Crystal & Space group & Case & Theory & Remark & Result & experimental value \\
\hline
SiSe2 & I-42d & under 6 GPa & r2SCAN meta-GGA & - & cell parameter a 5.303 Å; unit-cell edge length c 9.489 Å; volumetric mass density 4.631 g/cc; ⟨dNN⟩ 2.259 Å; minimum first-shell distance around Se 2.259 Å; longest Se–X distance (X = first-shell neighbor) 2.259 Å & SiSe2 (Ibam) at ambient pressure: density 3.65 g/cm³ \\
Pt5Se6Te4 & P3m1 & S substituting for Se (site 4 of 6), 1 in 18 & r2SCAN+D3(BJ) & - & cell parameter a 3.867 Å; unit-cell edge length c 25.57 Å; ⟨dNN⟩ (dopant site, 3-fold coordination) 2.463 Å; atomic volume change ΔΩ/Ω0 -0.488 % & - \\
Al5C3N & P63mc & -2% biaxial strain in the (0001) plane & r2SCAN meta-GGA & - & cell parameter a 3.223 Å; unit-cell edge length c 21.82 Å; volumetric mass density 3.128 g/cc; ⟨dNN⟩ 1.907 Å; minimum first-shell distance around Al 1.840 Å; longest Al–X distance (X = first-shell neighbor) 2.162 Å & unstrained Al5C3N (E9_4, P63mc): a = 3.285, c = 21.65 Å; unstrained Al5C3N (P63mc): density 3.039 g/cm³ (X-ray density, X-ray diffraction) \\
MAX-phase Ti2AlN & - & +1% isotropic strain within the (0001) plane & r2SCAN meta-GGA & - & cell parameter a 3.007 Å; unit-cell edge length c 13.53 Å; volumetric mass density 4.285 g/cc; ⟨dNN⟩ 2.270 Å; minimum first-shell distance around Al 2.824 Å; longest Al–X distance (X = first-shell neighbor) 3.007 Å & unstrained Ti2AlN (H phase, P63/mmc): a = 2.991, c = 13.619 Å; unstrained Ti2AlN (hexagonal H phase, P63/mmc): density 4.31 g/cm³ (298 K, calculated from lattice parameters) \\
Mg3IrAu2 & P4/mmm & - & r2SCAN meta-GGA & - & cell parameter a 3.134 Å; unit-cell edge length c 10.06 Å; volumetric mass density 11.07 g/cc; ⟨dNN⟩ 2.753 Å & - \\
TiCr2AlC2 & P63/mmc & at 10 GPa & DFT (PBEsol) & - & cell parameter a 2.830 Å; unit-cell edge length c 17.44 Å; volumetric mass density 5.571 g/cc; ⟨dNN⟩ 2.069 Å; minimum first-shell distance around Al 2.599 Å; longest Al–X distance (X = first-shell neighbor) 2.830 Å & TiCr2AlC2 (P63/mmc) at ambient pressure: density 5.04 g/cm³ (ceramic); TiCr2AlC2 (P63/mmc) at ambient pressure: a = 2.926, c = 17.867 Å (295 K, powder X-ray diffraction) \\
LiNbO3-type ZnPbO3 & R3c & - & r2SCAN meta-GGA & - & cell parameter a 5.442 Å; unit-cell edge length c 14.37 Å & a = 5.416, c = 14.332 Å (powder, synchrotron X-ray diffraction) \\
H3F2 & P1 & - & r2SCAN+D3(BJ) & doubtful & cell parameter a 3.955 Å; length of lattice vector b 3.957 Å; unit-cell edge length c 7.184 Å; longest H–X distance (X = first-shell neighbor) 0.981 Å & - \\
SrIrRhO6 & P312 & - & r2SCAN meta-GGA & - & cell parameter a 5.253 Å; unit-cell edge length c 5.238 Å; volumetric mass density 6.350 g/cc; ⟨dNN⟩ 2.008 Å & - \\
Hf8Co4SnSb3 & Cm & - & DFT (PBEsol) & - & cell parameter a 11.22 Å; length of lattice vector b 7.370 Å; unit-cell edge length c 8.000 Å; volumetric mass density 11.84 g/cc; ⟨dNN⟩ 2.587 Å; lattice angle β of the conventional cell 114.4 degrees & - \\
Sr2CaBi2 & Cmc21 & +1% isotropic strain within the (001) plane & DFT (PBEsol) & - & cell parameter a 5.174 Å; length of lattice vector b 19.17 Å; unit-cell edge length c 7.407 Å; volumetric mass density 5.726 g/cc; ⟨dNN⟩ 3.247 Å; minimum first-shell distance around Bi 3.060 Å & - \\
MgHg2Cd2S5 & Imm2 & - & HSE06 hybrid DFT & - & cell parameter a 4.147 Å; length of lattice vector b 4.149 Å; unit-cell edge length c 29.16 Å; volumetric mass density 5.367 g/cc; ⟨dNN⟩ 2.525 Å & - \\
Sr2UCu2S5 & C2/m & [001] axis strained uniaxially by +2% & DFT (PBEsol) & - & cell parameter a 12.84 Å; length of lattice vector b 3.889 Å; unit-cell edge length c 9.348 Å; volumetric mass density 5.579 g/cc; ⟨dNN⟩ 2.463 Å; minimum first-shell distance around U 2.649 Å & - \\
CoAlSi & F-43m & substitutional Cu on the Co site (Cu_Co), substitution level 1/8 & r2SCAN meta-GGA & - & cell parameter a 5.472 Å; ⟨dNN⟩ (dopant site, 8-fold coordination) 2.439 Å; atomic volume change ΔΩ/Ω0 1.000 % & - \\
cubic TiS2 & Fd-3m & - & r2SCAN meta-GGA & - & cell parameter a 9.813 Å; volumetric mass density 3.149 g/cc; ⟨dNN⟩ 2.427 Å; average distance between Ti and its 6 nearest neighbours 2.427 Å & TiS2 (hexagonal, P-3m1): density 3.22 g/cm³ \\
Cs2HgSe2 & Pbam & - & RPBE & - & cell parameter a 8.982 Å; length of lattice vector b 10.864 Å; unit-cell edge length c 5.084 Å & a = 8.185, b = 10.33, c = 4.711 Å (single crystal, 100 K, single-crystal X-ray diffraction, on the paper's own axes) \\
BaRhPdBi2 & P-1 & Si substituting for Bi (5-fold site), 1 in 12 & r2SCAN meta-GGA & - & cell parameter a 4.915 Å; length of lattice vector b 4.917 Å; unit-cell edge length c 10.44 Å; ⟨dNN⟩ (dopant site, 5-fold coordination) 2.396 Å; atomic volume change ΔΩ/Ω0 -1.933 % & - \\
NbNi5 & Cmmm & - & r2SCAN meta-GGA & - & cell parameter a 3.598 Å; length of lattice vector b 10.60 Å; unit-cell edge length c 3.622 Å; volumetric mass density 9.290 g/cc; ⟨dNN⟩ 2.492 Å & - \\
Cd3Be5S4Se4 & P3m1 & at 12 GPa & HSE06 hybrid DFT & - & cell parameter a 3.559 Å; unit-cell edge length c 24.91 Å; volumetric mass density 5.023 g/cc; ⟨dNN⟩ 2.171 Å; minimum first-shell distance around Be 1.993 Å; longest Be–X distance (X = first-shell neighbor) 2.171 Å & - \\
Ga7Te10 & R32 & substitutional Ge on the Te site (Ge_Te) (site 1 of 5), substitution level 1/20 & DFT (PBEsol) & - & cell parameter a 14.23 Å; unit-cell edge length c 17.48 Å; ⟨dNN⟩ (dopant site, 3-fold coordination) 2.461 Å; atomic volume change ΔΩ/Ω0 -2.341 % & - \\
VPt2Pd6 & Fmmm & - & r2SCAN meta-GGA & - & cell parameter a 3.867 Å; length of lattice vector b 11.68 Å; unit-cell edge length c 11.72 Å & - \\
Mg2ZnWO6 & R3 & substitutional Ga on the Mg site (Ga_Mg) (site 2 of 2), substitution level 1/8 & r2SCAN meta-GGA & - & cell parameter a 5.147 Å; unit-cell edge length c 13.80 Å; ⟨dNN⟩ (dopant site, 6-fold coordination) 2.023 Å; atomic volume change ΔΩ/Ω0 -0.744 % & - \\
Cs2CuNbSe4 & Fddd & - & BEEF-vdW & - & cell parameter a 5.880 Å; length of lattice vector b 15.079 Å; unit-cell edge length c 26.385 Å & a = 5.804, b = 14.486, c = 25.418 Å (293 K, X-ray diffraction, on the paper's own axes) \\
Na2SrSnBr6 & R3 & - & HSE06 hybrid DFT & - & cell parameter a 7.594 Å; unit-cell edge length c 20.34 Å; volumetric mass density 3.589 g/cc; ⟨dNN⟩ 2.965 Å & - \\